{"formula": "rock-salt magnesium selenide", "sg": "No. 225", "lab value": "MgSe (zincblende, F-43m): band gap 4.0 eV", "xc": "HSE06", "calculated band gap Eg [eV]": 2.65}
{"formula": "V4CrNiO12", "sg": "No. 1", "xc": "HSE06", "calculated band gap Eg [eV]": 1.49}
{"formula": "TcCs2Cl4F2", "sg": "No. 12", "xc": "HSE06", "calculated band gap Eg [eV]": 3.31}
{"formula": "Cd5Ga2Se8", "sg": "I-4m2", "xc": "HSE06", "calculated band gap Eg [eV]": 1.78}
{"formula": "GaZnCd2SbTe3", "sg": "No. 31", "xc": "HSE06", "calculated band gap Eg [eV]": 1.34}
{"formula": "rhombohedral sulphur", "lab value": "S (Fddd): band gap 2.6 eV (300 K)", "xc": "HLE17", "calculated band gap Eg [eV]": 2.84}
{"formula": "Nb4AsP3", "sg": "No. 5", "case": "+1.5% biaxial strain in the (001) plane, other dimensions held", "xc": "optB88-vdW", "calculated band gap Eg [eV]": 0.00}
{"formula": "SrCaCoP2O8", "sg": "No. 2", "xc": "HSE06", "calculated band gap Eg [eV]": 4.80}
{"formula": "Ni3K2S4", "sg": "No. 70", "xc": "HSE06", "calculated band gap Eg [eV]": 2.20}
{"formula": "PtCu2", "sg": "No. 63", "xc": "HSE06", "calculated band gap Eg [eV]": 0.00}
{"formula": "TiBrCl2", "sg": "Amm2", "xc": "HSE06", "calculated band gap Eg [eV]": 2.46}
{"formula": "aluminium phosphate-34", "sg": "No. 148", "lab value": "AlPO4 (phase not stated): optical gap 8.1 eV", "xc": "r2SCAN+rVV10", "calculated band gap Eg [eV]": 6.43}
{"formula": "MgCu2Br4", "sg": "No. 121", "xc": "HSE06", "calculated band gap Eg [eV]": 3.14}
{"formula": "kagome-staircase nickel orthovanadate", "lab value": "band gap 2.35 eV (Kagome staircase, commensurate antiferromagnetic state, single crystal, 1.6 K, optical absorption)", "xc": "rVV10", "calculated band gap Eg [eV]": 1.05}
{"formula": "PdSe2", "sg": "Pa-3", "case": "+5.4% shear strain between [110] and [001]", "lab value": "unstrained PdSe2 (Pbca): band gap 0.4 eV (powder, resistivity)", "xc": "mBEEF", "calculated band gap Eg [eV]": 0.00}
{"formula": "Sn3PtPd4Ba2", "sg": "No. 115", "xc": "HSE06", "calculated band gap Eg [eV]": 0.00}